First-principles data

1. Zn$_4$Ir$_2$Ca (space group I4/mmm): r2SCAN states at Fermi level with spin-orbit coupling 0.58 per eV per atom, cohesive energy with spin-orbit coupling 3.30 eV/atom
2. La3MgSc (space group C2/m): r2SCAN shear modulus 15.4 GPa, Young's modulus 38.3 GPa, Poisson ratio 0.24, density 5.08 g/cm³, hydrostatic bulk modulus 24.6 GPa, universal anisotropy index 2.8
3. Nb$_2$HfAs (space group Cmcm): r2SCAN interband ε2 (3 eV) 16, interband ε2 (5 eV) 12
4. Zn$_4$PbSe$_5$ (space group I$\bar{4}$m2): PBE0 theoretical band gap 2.28 eV
5. As2Se3 (space group P-3m1), at 2 GPa: rev-vdW-DF2 (remark: without LO-TO splitting) highest zone-center phonon 255 cm-1
6. Zn$_3$Cu$_6$As$_4$S$_{12}$ (space group P1): r2SCAN volume 19.1 Å³/atom
7. ZrRh$_3$/6H-SiC(0001): r2SCAN with HSE06 band edges (remark: this method failed its lab check) electron barrier 1.13 eV, hole barrier 1.78 eV
8. Au$_2$MnMg, slab cut parallel to the (110) plane, with a thickness of about 9 Å: HSE06 work function 4.14 eV
9. V2Au3P3 (space group Pmmn): r2SCAN+rVV10 volume 15.2 Å³/atom
10. ordered GaSe$_{0.75}$S$_{0.25}$ (space group P6$_3$mc), (0001) plane strained biaxially by +2.4%: SevenNet-0+D3(BJ) (machine-learned potential) (remark: without LO-TO splitting) highest zone-center phonon 281 cm-1 [measured: unstrained GaSe0.75S0.25 (alloy, P-6m2): highest zone-centre phonon = 324.9 cm⁻¹ (300 K, Raman scattering)]
11. NiCoScF7 (space group P-1): r2SCAN+U (remark: the magnetic order is undecided) magnetic moment 0.30 μB/atom
12. BiInO$_2$ (space group P6$_3$/mmc), (11$\bar{2}$0) plane strained biaxially by -2.4%: HSE06 lowest optical phonon at the zone centre (negative if imaginary) 32.60 cm⁻¹
13. Mo$_3$KSe$_3$ (space group P6$_3$/m), holes: r2SCAN+SOC (remark: The undoped crystal's own electrons and holes change the coefficient by 10 μV/K or more up to 10²⁰ per cm³ at 300 K, up to 10²⁰ at 600 K and up to 10²⁰ at 900 K, and the second set's often at heavier doping and lower temperature too. Those values, of which some even have their sign reversed, hang on the overlap, and on giving electrons and holes the same relaxation time. r2SCAN can close a real gap. HSE06 gives these bands no gap) Seebeck coefficient at 600 K (doping 1e+18 per cm³) -2 μV/K, Seebeck coefficient at 600 K (doping 1e+19 per cm³) -1 μV/K, Seebeck coefficient at 600 K (doping 1e+20 per cm³) -1 μV/K
14. Ga$_2$MnI$_6$Cl$_2$ (space group C2/m): HSE06 theoretical band gap 3.19 eV
15. CuSr$_2$F$_6$ (space group Cmce): B1WC magnetic moment 0.11 μB/atom
16. NbCr2 on Ge(110): r2SCAN with HSE06 band edges (remark: this method failed its lab check) electron barrier 0.55 eV, hole barrier 0.10 eV